r2SCAN gives hexagonal MoRhIr$_6$ (space group P$\bar{6}$m2) an absorptive part ε$_2$ of the interband dielectric function averaged from 800 to 2500 nm of 69.
r2SCAN+rVV10 predicts that C5H6AgN3O2 (space group Fdd2) has a m*$_{DOS}$,h of 7.7 m_e, a N$_v$ at room temperature of 5.3e+20 cm⁻³ and a VB1–VB2 splitting of 0.00 eV.
r2SCAN gives orthorhombic Ho$_3$Ir (space group Pnma) a cell volume per atom of 26.0 A^3/atom.
r2SCAN+rVV10 with HSE06 band edges predicts that Mg on Al's site in InAlTe3 (space group Cc) (in the growth that favours it most) has a ΔE$_f$(q = 0) with the Fermi energy at the VBM of 1.03 eV and a ΔE$_f$(q = -1) with the Fermi energy at the VBM of 1.11 eV.
r2SCAN + SOC predicts that negative charge carriers (e⁻) in triclinic ordered Ba$_{0.75}$Sr$_{0.25}$Si$_2$O$_2$N$_2$ (space group P1) has a thermoelectric power at 900 K and a carrier density of 1e+18 cm⁻³ of -618 μV/K, a thermoelectric power at 900 K and a carrier density of 1e+19 cm⁻³ of -420 μV/K, a thermoelectric power at 900 K and a carrier density of 1e+20 cm⁻³ of -222 μV/K and a thermoelectric power at 900 K and a carrier density of 1e+21 cm⁻³ of -61 μV/K.
LDA gives TiB12 (space group Fm-3m) (on the lattice of HfB12) a mean density of states in a window of roughly ±0.4 eV centred on E$_F$ of 0.147 states/eV per atom.
r2SCAN gives a (201)-oriented surface of orthorhombic Sc$_4$S$_3$ (space group Cmmm) an electron work function of 2.86 eV.
r2SCAN+rVV10 shifted to the HSE06 gap predicts that monoclinic BaCmCl$_5$ (space group C2/c) has a n$_∞$ of 1.86, a clamped-ion dielectric permittivity ε(∞) of 3.44, a refractive index at a wavelength of 589 nm of 1.88, an optical birefringence (λ → ∞) of 0.036, a birefringence at a wavelength of 589 nm of 0.038 and an Abbe no. of 45.
r2SCAN gives orthorhombic CaZnSnAs$_2$ (space group Cmc2$_1$) an average atomic basin volume of calcium from Bader analysis of 14.7 Å^3, an average atomic basin volume of zinc from Bader analysis of 15.6 Å^3, an average atomic basin volume of tin from Bader analysis of 29.4 Å^3 and an average atomic basin volume of arsenic from Bader analysis of 31.9 Å^3.
HSE06 predicts that a neutral La vacancy in LaSc2Ga2 (space group I4/mmm) (25-atom cell) has a mean density of states in a window of roughly ±0.4 eV centred on E$_F$ of 0.696 states/eV per atom.
PET-OMAD-S (machine-learned potential) gives γ-MoC (space group P-6m2) (+1.5% biaxial strain in the (0001) plane, other dimensions held) an energy difference ΔE with respect to the unstrained lattice of 10.01 meV per atom and a mean biaxial stress (tension positive) of 10.21 GPa.
BLYP gives a (11$\bar{2}$0)-oriented surface of hexagonal LaZnSi (space group P6$_3$/mmc) (8.3 Å film) a calculated bandgap energy of 0.00 eV.
r2SCAN gives YZr2Ru (space group Immm) an absorptive part ε$_2$ of the interband dielectric function averaged from 800 to 2500 nm of 36.
r2SCAN + SOC gives monoclinic Y$_4$TiO$_4$Se$_4$ (space group C2/m) (remark: The undoped crystal's own electrons and holes change the coefficient by 10 μV/K or more up to 10¹⁸ per cm³ at 600 K and up to 10²⁰ at 900 K, and the second set's often at heavier doping and lower temperature too. Those values, of which some even have their sign reversed, hang on the gap, and on giving electrons and holes the same relaxation time. r2SCAN usually makes a gap too narrow. HSE06 gives these bands a gap of 1.18 eV) an intrinsic thermopower at 600 K with a scattering rate proportional to the density of states of -362 μV/K and an intrinsic thermopower at 900 K with a scattering rate proportional to the density of states of -333 μV/K.
r2SCAN+rVV10 predicts that LaSbOSe2 (space group P4/nmm) has a mean atoms-in-molecules (AIM) charge on La of 2.05 e, a mean atoms-in-molecules (AIM) charge on Sb of 1.00 e, a mean atoms-in-molecules (AIM) charge on O of -1.34 e and a mean atoms-in-molecules (AIM) charge on Se of -0.86 e.
r2SCAN+U shifted to the HSE06 gap gives monoclinic Ga$_2$V$_2$O$_7$ (space group C2/c) a n$_∞$ of 2.20, a clamped-ion dielectric permittivity ε(∞) of 4.83, a refractive index at a wavelength of 589 nm of 2.48, an optical birefringence (λ → ∞) of 0.549, a birefringence at a wavelength of 589 nm of 1.058 and an E$_{onset}$ (direct absorption, α = 1/μm) of 2.46 eV.
HSE06 gives monoclinic Li$_3$CuZr$_2$S$_6$ (space group C2/m) a calculated bandgap energy of 1.39 eV.
r2SCAN predicts that hexagonal Zr$_6$AlTe$_2$ (space group P$\bar{6}$2m) has a real dielectric function ε$_1$(633 nm) of -6.3 and an Im(ε) at 633 nm of 25.
r2SCAN+rVV10 predicts that Fm$\bar{3}$m nickel disilicide (111)/Pmmn copper monotelluride (001) has a work per unit area to separate the interface into two free surfaces of 0.48 J m⁻², a shortest interatomic distance across the interface of 2.77 Å and a ΔΦ (NiSi$_2$ relative to CuTe) of 0.02 eV.
r2SCAN gives tetragonal Sr$_2$Fe$_3$O$_6$Te (space group I$\bar{4}$2m) an E$_f$ of -2.04 eV atom⁻¹.
r2SCAN predicts that orthorhombic ScPd$_8$Sn$_2$ (space group Immm) has an E$_f$ of -0.61 eV atom⁻¹.
PBEsol predicts that monoclinic Ca$_2$CoTeO$_6$ (space group P2$_1$/c) (spins ferromagnetic) has a calculated bandgap energy of 0.16 eV.
r2SCAN + SOC gives positive charge carriers (holes) in monoclinic YZnF$_5$ (space group C2/c) a maximum S²σ/τ at room temperature of 18 ×10¹⁰ W/(m K² s), a maximum S²σ/τ at 600 K of 30 ×10¹⁰ W/(m K² s) and a maximum S²σ/τ at 900 K of 36 ×10¹⁰ W/(m K² s).
r2SCAN predicts that a-Mg$_{0.8}$Al$_{0.2}$O$_{1.1}$ deposited on gallium nitride (remark: a learned potential made the glass) has an insulator density of 2.866 g/cm³ and an optical permittivity of the dielectric of 2.799.
r2SCAN predicts that ruthenium-99 Mössbauer spectra of orthorhombic Sc$_5$RuGa$_2$ (space group Pbam) has a Ru IS vs. Ru metal of 0.26 mm/s, a Ru Mössbauer quadrupole coupling constant e²qQ of -0.95 mm/s, an electric field gradient V$_{zz}$ at Ru of -12.3 ×10²¹ V/m² and a (V$_{xx}$ − V$_{yy}$)/V$_{zz}$ at the Ru site of 0.25.
r2SCAN predicts that TaFeRu2 (space group Fm-3m) has a total DOS at the Fermi energy calculated with SOC of 0.24 per eV per atom and a SOC-corrected cohesive energy of 6.40 eV atom⁻¹.
PET-OMat-S (machine-learned potential) gives orthorhombic ordered Cs$_{0.2}$K$_{0.8}$Cl (space group Immm) a compression modulus of 15 GPa.
r2SCAN gives PdTl2 (space group I4/mcm) a cell volume per atom of 22.5 A^3/atom. In experiments on PdTl2 (I4/mcm), the volume is 21.58 Å³/atom (diffraction).
r2SCAN+rVV10 with HSE06 band edges predicts that F$_\text{Se}$ in trigonal ordered MgTe$_{0.5}$Se$_{0.5}$ (space group P3m1) has a charge-state transition level (+1/0) referenced to the VBM of 2.23 eV, a charge-state transition level (+1/0) under the CBM of 0.44 eV, a charge-state transition level (0/-1) referenced to the VBM of 2.24 eV and a charge-state transition level (0/-1) under the CBM of 0.43 eV.
r2SCAN predicts that orthorhombic La$_3$Ir$_3$Ga$_2$ (space group Cmcm) has a total DOS at the Fermi energy calculated with SOC of 0.51 per eV per atom.
r2SCAN gives Hf3NiIr2ZnAl2 (space group Amm2) (remark: metallic, and in good metals electrons carry most of the heat) a K/μ of 2.79, a longitudinal sound velocity of 4.52 km/s, a transverse speed of sound of 2.23 km/s, a Debye sound velocity v$_D$ of 2.50 km/s, a Debye temperature (Θ$_D$) of 293 K and a minimum lattice contribution to the thermal conductivity of 0.78 W/(m K).
r2SCAN predicts that monoclinic AuIrSe$_4$ (space group P2/m) has a K/μ of 1.42, a longitudinal sound velocity of 3.45 km/s, a transverse speed of sound of 2.08 km/s, a Debye sound velocity v$_D$ of 2.30 km/s, a Debye temperature (Θ$_D$) of 244 K and a minimum lattice contribution to the thermal conductivity of 0.54 W/(m K).